Calculated properties

CaMoO3 (space group #2) | r²SCAN+rVV10 | magnetization M 0.00 μB per atom
TiNbO3(PO4) (space group P1) | r2SCAN | magnetization M 0.00 μB per atom
U3TiGe5 (space group #193) | r2SCAN | magnetization M 0.24 μB per atom
TbScSe2 (space group C2/m) | r2SCAN (remark: 4f moments left out) | magnetization M 0.00 μB per atom
YMg3Co (space group #11) | r2SCAN | magnetization M 0.00 μB per atom
YCo5 (space group #191), uniaxial strain ∥ [11-20]: -2% | PBEsol | magnetization M 1.13 μB per atom [measured: unstrained YCo5 (P6/mmm): saturation moment per atom = 1.388 μB]
Ag4Cu2F9 (space group #15) | r2SCAN | magnetization M 0.20 μB per atom
PtGeBr4 (space group #2) | r²SCAN+rVV10 | magnetization M 0.00 μB per atom
ZrCoPdIn (space group #216) | r2SCAN | magnetization M 0.00 μB per atom
MgZrN2 (space group P3m1) | r2SCAN | magnetization M 0.00 μB per atom
C16H12FeN6S4 (space group #14) | r²SCAN+rVV10 | magnetization M 0.10 μB per atom
MnAuAg (100) surface (space group #107), 8.3 Å thick film | PBEsol | magnetization M 1.41 μB per atom
Rb4MoS4 (space group #215) | WC | magnetization M 0.22 μB per atom
LaFeO3 (lanthanum orthoferrite) (space group #167), collinear uudd ordering | PBEsol | magnetization M 0.00 μB per atom [measured: LaFeO3 (orthorhombic perovskite, Pnma): saturation moment per atom = 0.0088 μB (single crystal, in a saturating field, weak ferromagnetic moment of canted antiferromagnet)]
Mg3MoPt12 (space group #123) | r2SCAN | magnetization M 0.00 μB per atom
Rb10K9In(N3)20 (space group #1) | r²SCAN+rVV10 | magnetization M 0.00 μB per atom